{"formula": "NaIn2", "sg": "P63/mmc", "xc": "PET-MAD-S 1.6 (machine-learned potential)", "Hill-averaged shear modulus GH [GPa]": 19.62, "Hill Young's modulus EH [GPa]": 48.94, "stiffness matrix element C11 [GPa]": 75.69, "stiffness matrix element C12 [GPa]": 19.45, "stiffness matrix element C13 [GPa]": 18.58, "stiffness matrix element C33 [GPa]": 39.38}
{"formula": "As2F4", "sg": "Pnnm", "xc": "r²SCAN+D4", "heat of formation [eV/atom]": -1.9}
{"formula": "Co2Ni2Si3Ge", "sg": "Pm", "xc": "PBE", "crystallographic density Dx [g/cc]": 6.596, "avg. NN distance rNN [Å]": 2.288, "a-axis lattice constant [Å]": 5.256, "cell length b [Å]": 3.213, "c [Å]": 5.846, "angle between the a and c axes of the conventional cell [°]": 90.06}
{"formula": "NaCa4(BO3)3", "sg": "P1", "experiment": "NaCa4(BO3)3 (Ama2): volume = 11.50 Å³/atom (295 K, diffraction)", "xc": "r2SCAN", "atomic volume [A^3/atom]": 12}
{"formula": "LiFeAl2", "sg": "Fm-3m", "xc": "r2SCAN", "largest atom-resolved magnetic moment [Bohr magnetons]": 2.10, "saturation magnetisation μ_0M_s [T]": 0.00, "absolute value of the spin polarization at EF [%]": 0.0, "energy of the lowest non-ferromagnetic order relative to the ferromagnetic state [meV per magnetic atom]": -15}
{"formula": "Be4TeSe3", "sg": "R3m", "xc": "HSE06", "theoretical smallest direct band-gap energy Eg,dir [eV]": 3.56}
{"formula": "CsCl-type TaMo", "xc": "optB88-vdW", "remark": "doubtful", "⟨vF⟩ [10⁵ m/s]": 7.967}
{"formula": "ordered Sc0.5Al0.5N", "sg": "P3m1", "xc": "GW (G0W0 from PBE)", "theoretical direct gap Eg,dir [eV]": 4.513}
{"formula": "S5O8Cl6", "sg": "C2", "xc": "r²SCAN+D4", "atomic volume [A^3/atom]": 21}
{"formula": "Na2NiO2", "sg": "I4/mmm", "xc": "r²SCAN+rVV10", "net magnetization [μB/atom]": 0.0}
{"formula": "CaCuICl2", "sg": "P-3m1", "xc": "HSE06", "theoretical smallest direct band-gap energy Eg,dir [eV]": 3.35, "theoretical energy gap including spin-orbit interaction [eV]": 3.04}
{"formula": "matlockite-type BaFCl", "experiment": "volume = 23.56 Å³/atom (diffraction)", "xc": "PET-MAD-S 1.6 (machine-learned potential)", "atomic volume [A^3/atom]": 23}
{"formula": "WSeTe", "sg": "P63mc", "case": "sheet, 1 layer", "xc": "CHGNet 0.3.0+D3(BJ) (machine-learned potential)", "cleavage energy Ecl [J m⁻²]": 0.6}
{"formula": "Rb2LiTeI", "sg": "P4/nmm", "xc": "r2SCAN", "crystallographic density Dx [g/cc]": 3.60, "decomposition energy (negative if stable) [meV per atom]": 22, "crystal binding energy relative to isolated atoms [eV/atom]": 2.74}
{"formula": "monoclinic ZrO2", "case": "at 6 GPa", "experiment": "ZrO2 (monoclinic, P21/c) at ambient pressure: smallest direct gap = 5.3 eV (electron energy loss spectroscopy)", "xc": "PBE", "theoretical direct gap Eg,dir [eV]": 3.789}
{"formula": "BaZnIn3", "sg": "I4mm", "xc": "r2SCAN", "line resistivity at 8 nm linewidth and 300 K (square cross-section, r2SCAN) [micro-ohm cm]": 36.2}
{"formula": "gudmundite (FeSbS)", "experiment": "density = 6.72 g/cm³ (gudmundite, mineral, specific gravity)", "xc": "r2SCAN", "crystallographic density Dx [g/cc]": 7.05, "decomposition energy (negative if stable) [meV per atom]": 114, "crystal binding energy relative to isolated atoms [eV/atom]": 3.64}
{"formula": "ScRu", "sg": "Pm-3m", "case": "on the lattice of TiRu", "experiment": "unstrained ScRu (B2, Pm-3m): Young's modulus = 155 GPa", "xc": "r2SCAN", "average DOS within approximately ±0.2 eV of the Fermi level [states/eV per atom]": 0.608, "⟨vF⟩ [10⁵ m/s]": 7.120, "Hill-averaged shear modulus GH [GPa]": 83.00, "Hill Young's modulus EH [GPa]": 223.5, "stiffness matrix element C11 [GPa]": 387.8, "stiffness matrix element C12 [GPa]": 169.3}
{"formula": "BaPtSb", "sg": "P63/mmc", "xc": "r²SCAN+rVV10", "crystallographic density Dx [g/cc]": 8.56, "crystal binding energy relative to isolated atoms [eV/atom]": 4.78, "DOS at EF [per eV per atom]": 0.896}
{"formula": "Ag3CoCl8", "sg": "P-3", "xc": "r²SCAN+U", "crystallographic density Dx [g/cc]": 3.78, "decomposition energy (negative if stable) [meV per atom]": 26}
{"formula": "InTeCl", "sg": "Pmmn", "xc": "PBE", "theoretical smallest direct band-gap energy Eg,dir [eV]": 0.12}
{"formula": "W2CSi", "sg": "P-6m2", "xc": "r2SCAN", "atomic volume [A^3/atom]": 13}
{"formula": "Sr2HfSnO6", "sg": "P4/mbm", "xc": "PBE", "theoretical band gap Eg [eV]": 3.1}
{"formula": "ordered GaSe0.75S0.25", "sg": "Cm", "case": "ultrathin sheet, 2 layers", "xc": "LDA", "cleavage energy Ecl [J m⁻²]": 0.2}
{"formula": "Lu2H3Br2", "sg": "R-3m", "xc": "r²SCAN+rVV10", "minimum plasma frequency over polarization directions [eV]": 1.09, "solar absorptance αs (flat surface) [%]": 70, "plasmonic FOM (−Re ε/Im ε) at 633 nm": 0.00, "reflectivity at 633 nm [%]": 16, "VLT of a 10 nm film [%]": 73}
{"formula": "marcasite-type FeSe2", "sg": "Pnnm", "xc": "PBE", "frequency of the lowest Γ-point optical mode (negative values denote imaginary frequencies) [cm-1]": 144.3}
{"formula": "ordered W0.5Mo0.5S2", "sg": "P-6m2", "case": "+1.5% biaxial strain in the (0001) plane", "xc": "PBE+D3(BJ)", "total (electronic + ionic) dielectric constant": 12}
{"formula": "Na2CuPdCl6", "sg": "P21/m", "xc": "r²SCAN+rVV10", "crystallographic density Dx [g/cc]": 3.04, "crystal binding energy relative to isolated atoms [eV/atom]": 3.15}
{"formula": "AgPSe3", "sg": "C2/m", "xc": "r²SCAN+rVV10", "first-step mass loss due to Se release [%]": 15.8}
{"formula": "CdBe(SCN)4", "sg": "P21", "xc": "r2SCAN", "heat of formation [eV/atom]": 0.0}
{"formula": "Si: silicon with 2 O and 1 Si added, structure df7f1d", "xc": "PBEsol", "relative energy (starting structure = 0) [eV]": 0.38}
{"formula": "HgPtO2", "sg": "P21/c", "xc": "HSE06", "theoretical band gap Eg [eV]": 1.8}